First-principles data

antiperovskite La3InO (Pm-3m), at 0.5 GPa by r2SCAN => lowest optical phonon at the zone centre (negative if imaginary) 87.85 cm⁻¹
antifluorite Rb2S (Fm-3m) by r2SCAN => volume 39.2 Å³ per atom; vs observed: volume 37.31 Å³/atom (diffraction)